DFT results

We ran PET-OMat-S (machine-learned potential) on Pb5SSe3Te in R3m, rhombohedral and found that its volume is 30.4 Å³ per atom.
We ran r2SCAN+rVV10 on Cs2TlCaCl5 in P4/mmm, tetragonal and found that its volume is 35.4 Å³ per atom.
We ran PET-OMAD-S (machine-learned potential) on Cd3Pb5Sn2Se4Te6 in C2, monoclinic and found that its volume is 29.1 Å³ per atom.
We ran mBEEF on Cs2HgSe in Fm-3m, cubic and found that its volume is 43.2 Å³ per atom.
We ran r2SCAN on WMo3Re4 in Pm and found that its volume is 15.5 Å³ per atom.
We ran vdW-DF-cx on MgIr3 in Imm2, orthorhombic and found that its volume is 14.4 Å³ per atom.
We ran SevenNet-l3i5 (machine-learned potential) on Cs3KF4 in R3m and found that its volume is 27.4 Å³ per atom.
When Rb5ZnGeBr3 in P2_1/m, monoclinic is calculated with r2SCAN, the volume is 39.3 Å³ per atom.
We ran N12 on Li7Ni3 in C2/m, monoclinic and found that its volume is 12.8 Å³ per atom.
When MgZrAu2 in P4/mmm, tetragonal is calculated with r2SCAN, the volume is 18.6 Å³ per atom.
We ran r2SCAN on W5ReC6 in P-62m, hexagonal and found that its volume is 10.3 Å³ per atom.
We ran r2SCAN+U on K2PuHfO6 in Fm-3m, cubic and found that its volume is 14.3 Å³ per atom.
When RuIr3Pt2Ni2Si8 in Cm is calculated with PBEsol, the volume is 13.1 Å³ per atom.
When La2HgO2 in I4/mmm is calculated with r2SCAN, the volume is 22.3 Å³ per atom.
When NbIr in P4/mmm, tetragonal (-1.5% uniaxial deformation along [100]) is calculated with OFR2, the volume is 15.5 Å³ per atom. Measurements on unstrained NbIr (P4/mmm) find a volume of 15.68 Å³/atom (diffraction).
We ran r2SCAN+U on Rb2NaCrO4 in P21 and found that its volume is 17.4 Å³ per atom.
When CaSiP2 in I-42d, tetragonal is calculated with r2SCAN+rVV10, the volume is 21.3 Å³ per atom.
We ran r2SCAN+rVV10 on TlCaScCl6 in P-31c, trigonal and found that its volume is 29.6 Å³ per atom.
We ran r2SCAN+rVV10 on VPd7 in Fm-3m, cubic and found that its volume is 14.6 Å³ per atom.
We ran r2SCAN on Ca5Cu in P4/mmm and found that its volume is 35.4 Å³ per atom.
We ran r2SCAN on Sr2MnSnO6 in I4/m, tetragonal ((001) in-plane biaxial strain of +1.2%) and found that its volume is 12.3 Å³ per atom.
When SrCaAg in C2/m, monoclinic is calculated with r2SCAN, the volume is 34.1 Å³ per atom.
When Ti2CSi MAX phase is calculated with r2SCAN, the volume is 12.9 Å³ per atom.
When Y6NiIr in Pmc2_1, orthorhombic is calculated with r2SCAN, the volume is 27.0 Å³ per atom.
We ran r2SCAN on Zr5ZnSi3 in P6_3/mcm, hexagonal and found that its volume is 18.4 Å³ per atom.
When BaPt3 in R-3m is calculated with r2SCAN, the volume is 24.6 Å³ per atom.
We ran r2SCAN on Pb4S2SeTe in P3m1, trigonal and found that its volume is 37.2 Å³ per atom.
We ran LDA on Na2TlNbO4 in I-42m (-3% biaxial strain in the (001) plane) and found that its volume is 15.5 Å³ per atom.
When cadmium silicon phosphide in I-42d, tetragonal is calculated with HSEsol, the volume is 20.8 Å³ per atom.
We ran GFN1-xTB (tight binding) on B4N3As in Amm2, orthorhombic and found that its volume is 7.9 Å³ per atom.
We ran r2SCAN on Al2SnTe in I-42d and found that its volume is 30.3 Å³ per atom.
We ran PBEsol on NaHF in C2/m, monoclinic and found that its volume is 12.4 Å³ per atom.